r2SCAN meta-GGA gives CdP2 in No. 33 an electronic permittivity of 8.77. When CdP2 (tetragonal) is measured, the electronic permittivity is 7.7 (single crystal, along c, 300 K, infrared reflectivity oscillator fit).

r2SCAN+U gives Fe9NbO16 in No. 7 a density of 5.22 g/cm³ and an energy above competing phases of 54 meV/atom.

GGA-PBE predicts that MgTi2O4 in P-4m2 has a density of 3.96 g/cm³, an energy above competing phases of 4 meV/atom, a cohesive energy of 6.33 eV/atom and a states at Fermi level of 0.37 per eV per atom. In experiments on MgTi2O4 (spinel, Fd-3m), the density is 4.05 g/cm³ (pycnometry).

PET-OMAD, quasi-harmonic to first order (on a structure that the potential relaxed and DFT didn't) predicts that Hg2Pd3S2 in No. 166 has a mean linear thermal expansion at 300 K by a learned potential of 15.2 10⁻⁶/K, a thermal expansion along a at 300 K by a learned potential of 12.3 10⁻⁶/K, a thermal expansion along b at 300 K by a learned potential of 12.3 10⁻⁶/K and a thermal expansion along c at 300 K by a learned potential of 20.8 10⁻⁶/K.

GGA-PBE predicts that F6FeLi3 in No. 162 has a largest spin moment on one atom of 3.926 μB.

SCAN predicts that ZrNi2Sn in Fm-3m has a density of states within about 0.2 eV of the Fermi level of 0.534 states/eV per atom and a mean Fermi velocity of 4.022 10⁵ m/s.

r2SCAN meta-GGA gives Mg2RhPdSb2 in P-4m2 a least plasma energy over polarisations of 4.73 eV, a share of sunlight that a flat surface absorbs of 34 %, a plasmonic quality −ε1/ε2 at 633 nm of 1.36, a reflectance at 633 nm of 63 %, a transmittance of daylight through a film 10 nm thick of 68 % and a contrast of the reflectance between polarisations at 633 nm of 3 points.

r2SCAN meta-GGA predicts that MoPd6V in No. 194 has a density of 10.98 g/cm³, a cohesive energy of 4.49 eV/atom and a states at Fermi level of 0.696 per eV per atom.

DFT-LDA predicts that rock salt CaSe has a volume of 24.3 Å³/atom.

DFT-LDA gives Ag3Rh in P-6m2 a density of states within about 0.2 eV of the Fermi level of 0.727 states/eV per atom and a mean Fermi velocity of 4.621 10⁵ m/s.

PBE+D3(BJ) predicts that BiS3Sb3Te3 in No. 8 has a mean electron mass of 0.23 m_e.

PBEsol+DMFT at 600 K with a fixed double counting gives Mn8Ni6Si3 in No. 221 (double counting: fixed, kelvin: 600) a magnetic ions' share of the states at the poorer edge of the gap by DMFT, taken as 0 if there is no gap or a wide band sets it of 0.0 %.

r2SCAN+rVV10 predicts that Cl2O5Zr in No. 100 has a net moment of 0.00 μB/atom.

r2SCAN+rVV10 predicts that IrAsS in Pca21 has a density of 10.21 g/cm³, an energy above competing phases of -175 meV/atom and a cohesive energy of 5.30 eV/atom. As measured, IrAsS (pyrite type, Pa-3) has a density of 10.23 g/cm³ (298 K, X-ray density).

WC predicts that Pb2CdTe3 in P-3m1 has an elastic constant C44 of 26.07 GPa, a Poisson's ratio (Hill average) of 0.318, a longitudinal speed of sound in a polycrystal of 3.054 km/s, a transverse speed of sound in a polycrystal of 1.577 km/s and an elastic Debye temperature of 166.4 K.

GGA-PBEsol gives C2Zr in No. 191 a calculated band gap of 0.00 eV.

r2SCAN meta-GGA gives HfO6Sr2Zr in No. 123 a density of 6.363 g/cm³, a mean distance to the nearest neighbour of 2.233 Å, a lattice constant a of 4.132 Å, a lattice constant c of 8.267 Å and a mean distance from the Sr site to its 12 nearest neighbours of 2.922 Å.

r2SCAN meta-GGA gives Sc2MgGa2 in P4/mbm a net moment of 0.00 μB/atom.

r2SCAN meta-GGA gives GaGeNi2Zn in No. 156 a density of 7.98 g/cm³, an energy above competing phases of -11 meV/atom, a cohesive energy of 3.81 eV/atom and a states at Fermi level of 0.28 per eV per atom.

r2SCAN meta-GGA predicts that Br6Cl2Li6Mg in No. 44 has a net moment of 0.00 μB/atom.

r2SCAN meta-GGA predicts that Lu12Ni5Zn2 in No. 44 (remark: the magnetic order is undecided) has a largest atomic moment of 0.09 μB, a magnetisation of 0.03 T, a size of the spin polarisation at Fermi level of 3 % and a lead of parallel spins over the best other order of 2 meV per magnetic atom.

r2SCAN+rVV10 gives As2Fe2Se7Sr8 in No. 12 a largest atomic moment of 3.13 μB, a magnetisation of 0.00 T, a size of the spin polarisation at Fermi level of 0.0 % and a lead of parallel spins over the best other order of -180 meV per magnetic atom.

MACE-MPA-0 (machine-learned potential) gives ordered Mg0.25Zn0.75 in No. 194 a volume of 16.1 Å³/atom.

r2SCAN meta-GGA predicts that KMnGe in P4/nmm has a density of 3.51 g/cm³, a cohesive energy of 2.84 eV/atom and a states at Fermi level of 0.281 per eV per atom.

TPSS predicts that wurtzite AlSb has a calculated band gap of 1.12 eV. When AlSb (F-43m) is measured, the band gap is 1.58 eV (indirect).

GGA-PBE predicts that alpha-B2Mo (at 15 GPa) (remark: without LO-TO splitting) has a top optical phonon of 879 cm-1.

rev-vdW-DF2 predicts that NaSn in P4/mmm (remark: doubtful: the k-mesh, or the interpolation on it, may be too coarse) has a density of states within about 0.2 eV of the Fermi level of 0.471 states/eV per atom.

r2SCAN meta-GGA predicts that AlRu2Sc in No. 123 has a depth of absorption at 30.4 nm by TDDFT of 13.4 nm, a depth of absorption at 58.4 nm by TDDFT of 8.5 nm, a reflectance at 30.4 nm by TDDFT of 1.59 % and a reflectance at 58.4 nm by TDDFT of 14.4 %.

GGA-PBEsol gives wurtzite BP in No. 186 a hole mass (harmonic mean over directions) of 0.363 m_e, a shear modulus (Hill average) of 163.7 GPa, a Young's modulus (Hill average) of 371.8 GPa, an elastic constant C11 of 412.7 GPa and an elastic constant C12 of 63.25 GPa. In experiments on BP (F-43m), the shear modulus is 157 GPa (polycrystal, derived from nanoindentation modulus and X-ray bulk modulus) and the Young's modulus is 324 GPa.

r2SCAN meta-GGA gives B2Ir3Zr in No. 191 a net moment of 0.00 μB/atom.

GGA-PBE predicts that MnS in No. 129 has a density of 3.10 g/cm³, an energy above competing phases of -83 meV/atom and a cohesive energy of 4.13 eV/atom. When MnS (Fm-3m) is measured, the density is 4 g/cm³ (green form) and the cohesive energy is 4.03 eV per atom.

r2SCAN meta-GGA predicts that LuPt2Si2 in Cmme has a shear modulus of 41.8 GPa and a Young's modulus of 116 GPa.